Calculated properties

Compound  Symmetry  Case  Functional  Remark  Result  measured
orthorhombic LaScO$_{3}$  Pnma  La on the Sc site  r2SCAN with HSE06 band edges  -  transition level ε(0/1+) measured from the VBM 0.69 eV; transition level ε(0/1+) measured down from the CBM 5.16 eV  -
ZrSi$_{3}$  Cmcm  -  r2SCAN meta-GGA  the crystal is unstable  energy liberated by reaction with solid Al 0.18 eV per Al atom  -
TiSe$_{2}$/monolayer Bi$_{2}$Se$_{3}$ junction  -  -  r2SCAN+rVV10  -  unrelaxed separation energy per unit area 0.249 J m⁻²; out-of-plane spacing between the 2D layer and the electrode 3.33 Å; WF of the contact 5.52 eV; vacuum level change (sheet-covered minus bare surface) -0.101 eV  -
DyB2C2  P4/mbm  -  r2SCAN meta-GGA  -  DOS(E$_{F}$) 0.17 per eV per atom  -
VOF$_{2}$  P1  -  r2SCAN+U  -  m$_{e}$* (8° from [100]) 7.3 m0; electron effective mass along an axis tilted 17 degrees from [1$\bar{1}$1] 23 m0  -
Ir$_{2}$Si (010)/HfB$_{12}$ (110) junction  -  -  r2SCAN+rVV10  -  work of separation W$_{sep}$ 4.68 J m⁻²; shortest interatomic distance across the interface 2.05 Å; contact potential difference (CPD) 0.29 eV  -
SnO$_{2}$ (100)/Zr$_{3}$N$_{4}$ (101) junction  -  -  r2SCAN+rVV10  -  work of separation W$_{sep}$ 2.07 J m⁻²; shortest interatomic distance across the interface 1.98 Å; interfacial dipole 1.83 eV  -
hexagonal perovskite Ba$_{5}$Ta$_{4}$O$_{15}$  -  -  r2SCAN0  -  ε(0) 34.9  static permittivity 30.2 (powder, microwave dielectric resonator)
Cs$_{4}$PoO$_{5}$  I4  -  r2SCAN + SOC  -  valence-band spin-splitting energy 1 meV; energy separation of the spin-split conduction bands 0.00 meV  -
InAlSb$_{2}$  P$\bar{4}$m2  +0.8% biaxial strain in the (001) plane  HSE06 hybrid DFT  without LO-TO splitting  highest optical phonon frequency at Γ 322 cm^-1  -
L12 Fe$_{3}$Al  -  -  PBEsol+SOC  -  net spin moment 1.69 μ_B/atom  Fe3Al (Fm-3m): saturation moment per atom 1.3 μB
SmB2C2  P4/mbm, tetragonal  -  r2SCAN meta-GGA  -  shortest B–C bond length 1.53 Å; shortest Sm–C bond length 2.74 Å  -
Sc$_{5}$ZrAl$_{6}$  Immm  -  r2SCAN meta-GGA  -  elastic stiffness C11 177 GPa; elastic stiffness C12 83.4 GPa; elastic stiffness C13 -2.9 GPa; elastic stiffness C22 96.5 GPa; elastic stiffness C23 77.9 GPa; elastic stiffness C33 184 GPa  -
VReSb4  Cm  -  DFT (PBEsol)  -  DOS near E$_{F}$ (about ±0.2 eV) 0.600 states/eV per atom; G$_{H}$ 57.91 GPa; VRH Young's modulus 148.2 GPa; Poisson's ratio (Hill) 0.280; isotropic aggregate V$_{P}$ 4.388 km/s; S-wave velocity of the polycrystalline material 2.426 km/s  -
Y3Rh2B2N3  I4/mmm  -  r2SCAN meta-GGA  -  average Y Bader charge 1.96 e; average Rh Bader charge -0.54 e; average B Bader charge 0.72 e; average N Bader charge -2.08 e  -
BaZnIn$_{2}$Sn  I4mm  -  r2SCAN meta-GGA  -  DOS at E$_{F}$ with SOC 0.21 per eV per atom  -